Formula, Symmetry, System, Method, Remark, Result, lab value
cotunnite (lead(II) chloride), Pnma, -, r2SCAN+rVV10, -, formation energy -1.5 eV/atom, "formation enthalpy = -360.7 kJ/mol (cotunnite, 298 K)"
hexagonal barium iodide, -, -, r2SCAN+rVV10, -, density 5.22 g/cm³; energy above competing phases -303 meV/atom; cohesive energy 3.81 eV/atom, "BaI2 (Pnma): density = 5.1 g/cm³ (298 K), cohesive energy = 236.3 kcal/mol"
MgPdIn, F-43m, -, DFT (PBEsol), -, net magnetic moment 0.0 μB/atom, -
SbGaNAs, Pmm2, -, DFT (PBEsol), -, "density of states within about 0.2 eV of the Fermi level 0.243 states/eV per atom; mean Fermi velocity 5.704 10⁵ m/s; Drude plasma energy (mean over directions) 3.550 eV; resistivity times mean free path, ρλ (mean over directions) 25.10 10⁻¹⁶ Ω m²", -
L21 LaAu2In, -, -, DFT (r2SCAN), -, volume 23 Å³/atom, -
tungsten, -, -, DFT (PBEsol), -, volume 16 Å³/atom, "volume = 15.85 Å³/atom (298 K, diffraction)"
FeIrSi, Pnma, -, DFT (r2SCAN), -, density 11.20 g/cm³; cohesive energy 5.92 eV/atom; states at Fermi level 0.15 per eV per atom, -
Rb4NbSbCl12, P4/mmm, -, r2SCAN+rVV10, -, volume 28 Å³/atom, -
K2HgF4, I4/mmm, -, r2SCAN+rVV10, -, volume 19 Å³/atom, -
IrCuGa2, P4/mmm, -, DFT (PBEsol), -, formation energy -0.2 eV/atom, -
BaLaNbVO6, Pccm, -, DFT (r2SCAN), -, density 6.57 g/cm³; cohesive energy 6.61 eV/atom, -
BeHfSi, P63/mmc, -, TPSS, -, computed band gap 0.0 eV, -
SrLaFe2O6, C2, -, DFT (r2SCAN), -, largest atomic moment 3.45 μB; magnetisation 0.00 T; size of the spin polarisation at Fermi level 0.0 %; lead of parallel spins over the best other order -30 meV per magnetic atom, -
InGaTe2, -, "sheet, two layers, turned 180°, Te over Ga", PET-MAD-S 1.6+D3(BJ) (machine-learned potential), -, binding energy of the two layers 0.269 J/m², -
TiAuAl, P63/mmc, -, r2SCAN+rVV10, -, formation energy -0.5 eV/atom, -
lead hafnate, R3c, -, DFT (PBEsol), -, formation energy -2.6 eV/atom, -
Ag2CuIn, P-6m2, -, DFT (PBEsol), -, elastic constant C13 72.24 GPa; elastic constant C33 146.6 GPa; elastic constant C44 30.23 GPa; Drude plasma energy (mean over directions) 7.312 eV; Drude plasma energy (in the basal plane) 6.979 eV; Drude plasma energy (along c) 7.935 eV, -
Cs3AgCl4, I-43m, -, DFT (r2SCAN), -, volume 34 Å³/atom, -
antifluorite dimagnesium carbide, -, -, DFT (PBEsol), -, static dielectric constant 17, -
Tc2MnSi, Fm-3m, -, DFT-LDA, -, depth of absorption at 30.4 nm by TDDFT 14.9 nm; depth of absorption at 58.4 nm by TDDFT 6.9 nm; reflectance at 30.4 nm by TDDFT 0.67 %; reflectance at 58.4 nm by TDDFT 21.6 %, -
NbTiCN, P3m1, -, PET-OMat-S (machine-learned potential), -, lowest optical phonon at the zone centre (negative if imaginary) 137.6 cm⁻¹, -
YbRhGe, Pnma, (201) surface, DFT (r2SCAN), -, surface energy 1.4 J/m2, -
LiBePO4, I-4, -, hybrid DFT (HSE06), -, computed least direct gap 9.16 eV, -
double perovskite Cs2KInF6, -, -, DFT (r2SCAN), -, static dielectric constant 8, -
FrTlSnBr6, F-43m, -, HSEsol, -, computed band gap 2.4 eV, -
Y3Ni2Rh2Pb13, P4_232, -, DFT (r2SCAN), -, net magnetic moment 0.0 μB/atom, -
W2CO2, R-3m, (0001) facet, DFT (r2SCAN), -, surface energy 0.0 J/m2, -
antimony sulfide, Pnma, -, PBE+D3(BJ), -, mean electron effective mass 0.52 m_e, -
half-Heusler ScNiSb, -, -, HSE06 with spin-orbit coupling, -, excess of the least direct gap over the band gap by HSE06 with spin-orbit coupling 1.15 eV; narrowing of HSE06's band gap by spin-orbit coupling 0.04 eV, -
hexagonal LiO, P63/mmc, "+3% biaxial strain in the (11-20) plane, other dimensions held", GLLB-SC, -, computed smallest direct gap 4.316 eV, "unstrained LiO (P63/mmc): optical gap = 3.0 eV (powder, 295 K, UV/Vis diffuse reflectance)"
VReSe3S, -, two-dimensional structure, MS2, doubtful: it includes the strain energy of another functional's geometry, formation energy -0.6 eV/atom, -
CaBiS2I, C2/m, -, DFT (r2SCAN), -, density-of-states mass of the electrons 1.12 mₑ; electron mass in the lightest direction 0.20 mₑ; electron mass in the heaviest direction 3.87 mₑ; electrons' distance to the next band at their edge 0.89 eV; density-of-states mass of the holes 2.10 mₑ; hole mass in the lightest direction 1.01 mₑ, -